Cr2AlC MAX phase: calculated and measured properties

### Heat capacity at 300 K
| source | value | notes |
|---|---|---|
| PBEsol, quasi-harmonic to first order, at constant pressure, with the electrons' part, if any | 78.8 J/(K mol Cr2AlC) | calculated |
| a learned potential, quasi-harmonic to first order, at constant pressure, on a structure that the potential relaxed and DFT didn't | 77.6 J/(K mol Cr2AlC) | calculated |
| r²SCAN | 80 J/(K mol Cr2AlC) | calculated |
| r²SCAN, quasi-harmonic to first order, at constant pressure, with the electrons' part, if any | 80 J/(K mol Cr2AlC) | calculated |
| lab | 84 J/(mol K) | heat capacity, ceramic, 298 K |

### Thermal expansion at 300 K
| source | value | notes |
|---|---|---|
| GGA-PBEsol | 7.6 10⁻⁶/K | calculated |
| r²SCAN | 9.4 10⁻⁶/K | calculated |
| r²SCAN, quasi-harmonic to first order | 9.3 10⁻⁶/K | calculated |
| a learned potential, quasi-harmonic to first order, on a structure that the potential relaxed and DFT didn't | 8 10⁻⁶/K | calculated |
| PBEsol, quasi-harmonic to first order | 7.4 10⁻⁶/K | calculated |
| lab | 13.3 10⁻⁶/K | 211 MAX phase, polycrystal, dilatometry |

### Bulk modulus
| source | value | notes |
|---|---|---|
| r²SCAN | 167 GPa | calculated |
| MS2 | 169 GPa | calculated |
| rVV10 | 175 GPa | calculated |
| HSEsol | 120 GPa | calculated |
| revPBE | 167 GPa | calculated |
| HSE | 220.1 GPa | calculated |
| vdW-DF-cx | 186 GPa | calculated |
| rev-vdW-DF2 | 181 GPa | calculated |
| BLYP | 154 GPa | calculated |
| PBEsol, Reuss's bound at 300 K, on the crystal relaxed again in that | 193 GPa | calculated |
| GGA-PBEsol | 203 GPa | calculated |
| DFT-LDA | 214 GPa | calculated |
| r²SCAN+D4 | 171 GPa | calculated |
| GGA-PBE | 176 GPa | calculated |
| lab | 138 GPa | polycrystal, ultrasonic speeds of sound |
| lab | 165 GPa | MAX phase |